DFT results

We ran r²SCAN shifted to the HSE06 gap on NaInW₂O₈ [P2/c] and found that its refractive index at 589 nm (along b) is 2.09, its refractive index at 589 nm (at 31° from c) is 2.13 and its refractive index at 589 nm (at 32° from a) is 2.15.

When the (11-20) surface of Zr3N4 [R-3m] (5.1 Å film) is calculated with HISS, the computed smallest direct gap is 1.946 eV. Experimentally, bulk Zr3N4 (cubic Th3P4 type, I-43d) has a band gap of 1.6 eV (direct; spectroscopy combined with theory, soft X-ray spectroscopy).

We ran r²SCAN+U on NaTi₂Cl₆ [C2/m] and found that its formation energy is -1.94 eV/atom.

When electrons in S [P3221] is calculated with HSE06 + spin-orbit coupling, the Seebeck coefficient at 600 K (doping 1e+18 per cm³) is -670 μV/K, the Seebeck coefficient at 600 K (doping 1e+19 per cm³) is -472 μV/K, the Seebeck coefficient at 600 K (doping 1e+20 per cm³) is -276 μV/K and the Seebeck coefficient at 600 K (doping 1e+21 per cm³) is -96 μV/K.

When BiO₂ [R3m] is calculated with DFT-HSE06, the computed band gap is 0.00 eV. In experiments on BiO2 (C2/c), the band gap is 2.0 eV (powder).

When CH₇N₇O₄ [Pc] (+2.4% biaxial strain in the (001) plane) is calculated with r²SCAN0, the computed smallest direct gap is 4.910 eV.

We ran DFT-r2SCAN on Ta₂FeGa₃ [P6₃/mmc] and found that its electrons per atom (filled shells, Ga 4p) is 2.4 and its band centre from the Fermi level (filled shells, Ga 4p) is -4.59 eV.

We ran DFT-r2SCAN on CaRhTeO₆ [P312] and found that its shear modulus is 55.3 GPa, its Young's modulus is 142 GPa, its Poisson ratio is 0.29, its density is 5.22 g/cm³, its hydrostatic bulk modulus is 100 GPa and its universal anisotropy index is 0.74.

We ran DFT-r2SCAN on ZnAl₁₀O₁₆ [R3m] and found that its formation energy is -3.19 eV/atom.

When substitutional phosphorus on the sulfur site in CsCuS₄ [P2₁2₁2₁] (site 4a at 0.15 0.36 0.85) is calculated with r²SCAN+rVV10 with HSE06 band edges, the emission width at 300 K (hole capture at charge -1) is 0.31 eV.

When a thin film exposing the (11-20) face of CoCu₂Al (about 8 Å thick, with Sn for the outermost Al) is calculated with DFT-PBEsol, the density of states within about 0.2 eV of the Fermi level is 0.732 states/eV per atom, the spin polarisation near the Fermi level is -40.63 % and the largest spin moment on one atom is 1.556 μB.

When the (10-10) facet of LaIr₃Ga₂ [P6/mmm] is calculated with DFT-r2SCAN, the work function is 3.54 eV.